r2SCAN meta-GGA run on orthorhombic Nb₂N₃ [Pnma, No. 62] finished: density = 7.55 g/cm³, energy above the lowest-energy combination of other phases = 74 meV/atom, atomisation energy per atom = 6.51 eV atom⁻¹, density of states at the Fermi level = 0.37 per eV per atom
r2SCAN meta-GGA run on A15 Nb₃Pt [Pm3̄n, No. 223] finished: density = 11.38 g/cm³, atomisation energy per atom = 6.70 eV atom⁻¹, density of states at the Fermi level = 1.36 per eV per atom; vs lab value: density = 11.5 g/cm³
a calculation of effective masses (r2SCAN on HSE06's structure, without spin-orbit coupling) run on CaGa2N2 [P-6m2] finished: hole effective mass in the lightest direction = 0.14 mₑ, hole effective mass in the heaviest direction = 3.16 mₑ, energy separation to the next band at the valence band maximum = 1.35 eV, minimum CB to CB+1 separation ΔE_min around the CBM = 1.94 eV, smallest separation ΔE_min to the next band for near-edge hole states = 1.25 eV
r2SCAN+rVV10 run on orthorhombic NaBiTi₂O₆ [Cmc2₁, No. 36] finished: lowest zone-centre optical mode frequency = 52 cm⁻¹, max. Gamma-point phonon frequency (incl. LO/TO splitting) = 879 cm⁻¹
SevenNet-l3i5 (machine-learned potential) run on TiMo3Al2C2 [P3m1] finished: lowest optical phonon frequency at Γ (imaginary shown as negative) = 56.53 cm⁻¹
the learned potential PET-MAD, at its own relaxed structure and not DFT's run on rhombohedral Hg₉Se [R3̄m, No. 166] finished: MLFF-relaxed volume = 27.02 Å3/atom, MLIP formation energy of the MLIP-relaxed structure = -0.024 eV atom⁻¹, MLIP hull distance at the MLIP-optimized geometry = 29 meV/atom
HSE06 hybrid DFT run on hexagonal K₂GeF₆ [P6₃mc, No. 186] finished: calculated bandgap = 8.8 eV
r2SCAN meta-GGA run on monoclinic PbV₂O₆ [C2/m, No. 12] finished: ε_inf = 4.87, min. optical phonon freq. = 49 cm⁻¹, max. Gamma-point phonon frequency (incl. LO/TO splitting) = 1025 cm⁻¹, greatest of the three principal refractive indices = 2.30, largest principal value of Z*(V) = 5.82 e
r2SCAN meta-GGA run on B4 MgO finished: density = 2.84 g/cm³, atomisation energy per atom = 5.13 eV atom⁻¹; vs lab value: MgO (Fm-3m): cohesive energy = 998.5 kJ/mol (standard enthalpy of atomisation); MgO (periclase, Fm-3m): density = 3.57 g/cm³
DFT (PBE) run on rhombohedral LaOF finished: calculated bandgap = 4.4 eV
r2SCAN run on B solute in (001)-oriented Si (+3% strain) in contact with As at Δμ = −0.12 eV finished: specific surface energy = 0.642 J/m2, absolute chemical potential offset from the nearest phase boundary = 0.73 eV, E_seg = 0.0625 eV
r2SCAN meta-GGA run on CaIr2Si2 [I4/mmm] finished: ωp,min over all directions = 4.21 eV, maximum plasma frequency over all directions = 5.19 eV, Fermi velocity (RMS average) = 7.23 10⁵ m/s, product of bulk resistivity and electron mean free path = 17.3 10⁻¹⁶ Ω m², ρ × λ (best axis) = 13.9 10⁻¹⁶ Ω m², (ρλ)_max (worst axis) = 19.7 10⁻¹⁶ Ω m²
DFT (PBE) run on orthorhombic Ba₃Al₈ [Immm, No. 71] finished: density = 3.44 g/cm³, energy above the lowest-energy combination of other phases = 45 meV/atom, atomisation energy per atom = 3.22 eV atom⁻¹, density of states at the Fermi level = 0.62 per eV per atom
r2SCAN+rVV10 run on rhombohedral K₃SbSe₃S [R3c, No. 161], gap: HSE06, wavelength: 589, thickness: 500 finished: calculated EP at the smallest direct gap = 0.00 eV
r2SCAN meta-GGA run on monoclinic BiMnO₃ [C2/c, No. 15] finished: density = 8.50 g/cm³, atomisation energy per atom = 4.48 eV atom⁻¹, density of states at the Fermi level = 0.04 per eV per atom; vs lab value: BiMnO3 (perovskite): density = 8.43 g/cm³ (from unit-cell volume)
isotropic Eliashberg theory in PBEsol run on hexagonal SrBeSi [P6̄m2, No. 187] finished: isotropic Eliashberg Tc = 0.2 K
DFT (PBEsol) run on cubic NbW₃ [Pm3̄m, No. 221] finished: formation energy from the elements = 0.5 eV atom⁻¹
DFT (PBE) run on orthorhombic MoNiP [Pnma, No. 62] finished: cell volume per atom = 12 Å3/atom; vs lab value: MoNiP (P-62m): volume = 12.24 Å³/atom (diffraction)
DFT (PBE) run on cubic ThUAl₄ [F4̄3m, No. 216] finished: net spin moment = 0.0 Bohr magnetons per atom
HSE06 hybrid DFT run on ZnSiAs2 [Pna21] finished: calculated minimum vertical gap between the valence and conduction bands = 1.88 eV; vs lab value: ZnSiAs2 (I-42d): smallest direct gap = 2.13 eV (300 K, A transition, electroreflectance)
DFT (PBEsol) run on fcc Ca finished: lattice constant a = 5.456 Å, density = 1.639 g/cm³, ⟨dNN⟩ = 3.858 Å, average distance from Ca to its 12 nearest neighbors = 3.858 Å; vs lab value: a = 5.56 Å (α, fcc, 298 K), density = 1.55 g/cm³ (α, 300 K)
HSE06 hybrid DFT run on tetragonal BaAu₂O₄ [I4₁/a, No. 88] finished: calculated minimum vertical gap between the valence and conduction bands = 3.12 eV
WC run on CuAlSSe [Pmm2] finished: calculated minimum direct energy gap = 0.970 eV
r2SCAN+rVV10 run on monoclinic KTl₂GaF₆ [C2/m, No. 12] finished: cell volume per atom = 17 Å3/atom
DFT (PBEsol) run on rhombohedral MgZnO₂ [R3̄m, No. 166], -1.5% (112̄0) biaxial strain finished: lowest optical phonon frequency at Γ (imaginary shown as negative) = 168.2 cm⁻¹, basal-plane (⊥ c) lattice thermal conductivity at T = 300 K = 13.44 W/(m·K)
r2SCAN meta-GGA run on hcp Mg [P63/mmc], +1.5% biaxial strain in the (0001) plane finished: cell volume per atom = 23 Å3/atom; vs lab value: unstrained Mg (P63/mmc): volume = 23.24 Å³/atom (diffraction)
r2SCAN meta-GGA run on trigonal NaW₃O₉ [P3̄m1, No. 164] finished: cell volume per atom = 13 Å3/atom
r2SCAN0 run on rhombohedral K₃AcBr₆ [R3, No. 146] finished: net spin moment = 0.0 Bohr magnetons per atom
GW (G0W0@PBE) run on HfSnO4 [Pnc2] finished: calculated bandgap = 4.6 eV
r2SCAN meta-GGA run on monoclinic Li₄₇N₁₁Te₇ [Cm, No. 8] finished: calculated bandgap = 2.7 eV
PET-MAD, quasi-harmonic to first order (on a structure that the potential relaxed and DFT didn't) run on orthorhombic Zr₅Ga₂Si [Cmcm, No. 63] finished: direction-averaged linear CTE at 300 K (MLIP) = 5.9 10⁻⁶/K, mean linear thermal expansion coefficient from 300 to 1000 K predicted by a machine-learning potential = 6.2 10⁻⁶/K, αa(300 K) from a machine-learned interatomic potential = 4.7 10⁻⁶/K, MLIP-predicted axial thermal expansion coefficient αb at 300 K = 6.5 10⁻⁶/K, MLIP-predicted c-axis CTE at 300 K = 6.5 10⁻⁶/K
PET-OMat-S (machine-learned potential) run on cubic InAl₃Sb₄ [P4̄3m, No. 215] finished: average lattice thermal conductivity at 300 K = 16.12 W/(m·K), κl,avg (300 K, no isotope scattering) = 16.28 W/(m·K)